First-principles data

r2SCAN+U run on CaMg30FeO32 (P4/mmm) finished: bulk over shear modulus = 1.28, longitudinal sound speed = 9.57 km/s, transverse sound speed = 5.92 km/s, mean sound speed = 6.53 km/s, Debye temperature = 918 K, minimum lattice thermal conductivity = 2.7 W/(m K)
HSE06 + spin-orbit coupling run on AgRh(SO4)2 (C2/m), hole carriers finished: Seebeck coefficient at 300 K (doping 1e+18 per cm³) = 688 μV/K, Seebeck coefficient at 300 K (doping 1e+19 per cm³) = 490 μV/K, Seebeck coefficient at 300 K (doping 1e+20 per cm³) = 292 μV/K, Seebeck coefficient at 300 K (doping 1e+21 per cm³) = 103 μV/K
Boltzmann equation in PET-MAD, on a structure that the potential relaxed and DFT didn't run on CdAlAsTe (Pmm2), temperature: 300 finished: share of the lattice thermal conductivity that is tunnelling between modes at 300 K by the Boltzmann equation in a learned potential = 0.32 %, share of the heat-carrying phonons' scattering that is by four-phonon collisions at 300 K by the Boltzmann equation in a learned potential = 17.1 %, free path beyond which half of the heat is carried at 300 K by the Boltzmann equation in a learned potential = 150.1 nm, lattice thermal conductivity along a at 300 K by the Boltzmann equation in a learned potential = 10.47 W/(m K), lattice thermal conductivity along b at 300 K by the Boltzmann equation in a learned potential = 9.64 W/(m K), lattice thermal conductivity along c at 300 K by the Boltzmann equation in a learned potential = 6.65 W/(m K)
DFT-r2SCAN run on KF4 (P4/mbm) finished: calculated least direct gap = 2.21 eV
DFT-r2SCAN run on CaMgGa6 (Pmm2) finished: interband ε2 (3 eV) = 19, interband ε2 (5 eV) = 3.8
HSE06 + spin-orbit coupling run on stannite copper zinc germanium selenide, n-type carriers finished: highest power factor over relaxation time (300 K) = 3.8 ×10¹⁰ W/(m K² s), highest power factor over relaxation time (600 K) = 12 ×10¹⁰ W/(m K² s), highest power factor over relaxation time (900 K) = 23 ×10¹⁰ W/(m K² s)
HSEsol run on SrAg5In (100) surface (I-4m2), 3.6 Å thin film finished: calculated band gap = 0.00 eV
DFT-r2SCAN run on Y2Mn3Ge4 (Cmce) finished: electrons per atom (filled shells, Y 4d) = 2.2, band centre from the Fermi level (filled shells, Y 4d) = -2.72 eV, electrons per atom (filled shells, Mn 3d) = 5.6, band centre from the Fermi level (filled shells, Mn 3d) = -3.02 eV, electrons per atom (filled shells, Ge 4s) = 1.5, band centre from the Fermi level (filled shells, Ge 4s) = -8.86 eV
DFT-HSE06 run on Sc2W2C3 (110) surface (C2/m), 9.1 Å thin film finished: density of states within about 0.2 eV of the Fermi level = 0.436 states/eV per atom
DFT-r2SCAN run on Y2AuIn (P4/mmm) finished: interband ε2 (0.5 eV) = 32, interband ε2 (0.75 eV) = 21, interband ε2 (1 eV) = 20, interband ε2 (1.25 eV) = 24, interband ε2 (1.5 eV) = 25, interband ε2 (2 eV) = 17
DFT-r2SCAN run on BaC (C2/m) finished: bulk modulus = 17 GPa
DFT-r2SCAN run on CuHg2As2O8 (P-1) (remark: doubtful) finished: hole mass (harmonic mean over directions) = 3.208 m_e
DFT-r2SCAN run on HfRu3Ga2 (P-3m1) finished: unscreened plasma energy of free electrons = 4.34 eV, least unscreened plasma energy over polarisations = 3.81 eV, lowest plasmon = 21.22 eV, sunlight absorbed by an opaque piece = 50 %, daylight through a 10 nm film = 27 %, width of hyperbolic range = 0.00 eV
DFT-r2SCAN run on Nb3Fe8Al (P3m1) (remark: metallic, and in good metals electrons carry most of the heat) finished: bulk over shear modulus = 1.87, longitudinal sound speed = 5.97 km/s, transverse sound speed = 3.33 km/s, mean sound speed = 3.71 km/s, Debye temperature = 466 K, minimum lattice thermal conductivity = 1.2 W/(m K)
r2SCAN+rVV10 run on carbon dioxide (Fm-3m) finished: volume = 7.3 Å³/atom; vs observed: CO2 (Pa-3): volume = 14.82 Å³/atom (150 K, diffraction)
r2SCAN+rVV10 with HSE06 band edges run on BaO-ended BaTiO3(001) (cubic perovskite type)/K(110) interface finished: electron barrier = 0.319 eV
r2SCAN+rVV10 run on MgZnSe2 (Cm) finished: elastic constant (C11) = 99.6 GPa, elastic constant (C12) = 33.5 GPa, elastic constant (C13) = 43.1 GPa, elastic constant (C22) = 95.1 GPa, elastic constant (C23) = 45.4 GPa, elastic constant (C33) = 88.0 GPa
r2SCAN and HSE06 run on BaZnIrO5 (C2/c) finished: electronic permittivity = 6.84, ionic permittivity = 15.7, refractive index = 2.61, birefringence = 0.347, reflectance below the gap = 0.200, electronic polarisability = 17.6 Å³ per formula unit
DFT-r2SCAN run on Pd3Pt4Al2 (C2/m) finished: plasma frequency = 4.20 eV, rms Fermi velocity = 4.31 ×10⁵ m/s, resistivity times mean free path = 13.3 ×10⁻¹⁶ Ω m², lowest plasma frequency = 3.73 eV, highest plasma frequency = 4.87 eV, resistivity times mean free path along best axis = 10.8 ×10⁻¹⁶ Ω m²
SevenNet-l3i5 (machine-learned potential) run on BeZn3S3Se (R3m) (remark: without LO-TO splitting) finished: top optical phonon = 563 cm-1
r2SCAN+rVV10 run on GeSiAs2 (Cm) finished: net moment = 0.00 μB/atom
DFT-r2SCAN run on InGeTaO6 (P-31c) finished: distance to the next valence band = 0.00 eV
PBEsol+DMFT at 600 K with a fixed double counting run on Sc2Mn3Co (Cmcm), double counting: fixed, bands: pbesol, kelvin: 600 finished: magnetic ions' share of the states at the poorer edge of the gap by DMFT, taken as 0 if there is no gap or a wide band sets it = 0.00 %
DFT-r2SCAN run on Ba4AlVO8 (Pc) finished: net moment = 0.00 μB/atom
MACE-MPA-0 (machine-learned potential) run on BaCaSi (Pnma) finished: volume = 32.9 Å³/atom
r2SCAN+rVV10 run on orthorhombic V6Si5(010) on trigonal CdAs2O6(10-10) finished: shortest distance across = 1.68 Å, interface dipole = -2.52 eV
DFT-r2SCAN run on GdAg6O8Cl (Fm-3m), gadolinium-155 Mössbauer spectra finished: isomer shift against a source in SmPd3 (Gd) = 0.51 mm/s, quadrupole coupling (Gd) = 0.00 mm/s
r2SCAN+rVV10 run on tetragonal FePt(100) on orthorhombic ThS2(001) (remark: this method failed a lab check: work of separation) finished: work of separation = 2.14 J/m²
r2SCAN+U run on SrCo2(PO4)2 (P-1) finished: Curie Weiss temperature = -1.1 K
r2SCAN+rVV10 run on C9H13Cl2NO2 (P21) finished: electron density of states mass = 6.9 m_e, effective density of conduction states at 300 K = 4.6e+20 per cm³, distance to the next conduction band = 0.01 eV, hole mass = 16 m_e, hole density of states mass = 15 m_e, effective density of valence states at 300 K = 1.4e+21 per cm³
r2SCAN+U run on BiMnO(PO4) (P21/c), at 300 K finished: lattice thermal conductivity (a) = 1.7 W/(m K), lattice thermal conductivity (b) = 1.5 W/(m K), lattice thermal conductivity (c) = 1.9 W/(m K)
DFT-r2SCAN run on CaSn2O5 (P-1), 300 K finished: cubic forces at classical thermal displacements percent of harmonic = 15, four phonon percent of heat carrying phonons scattering = 20, tunnelling percent of conductivity = 15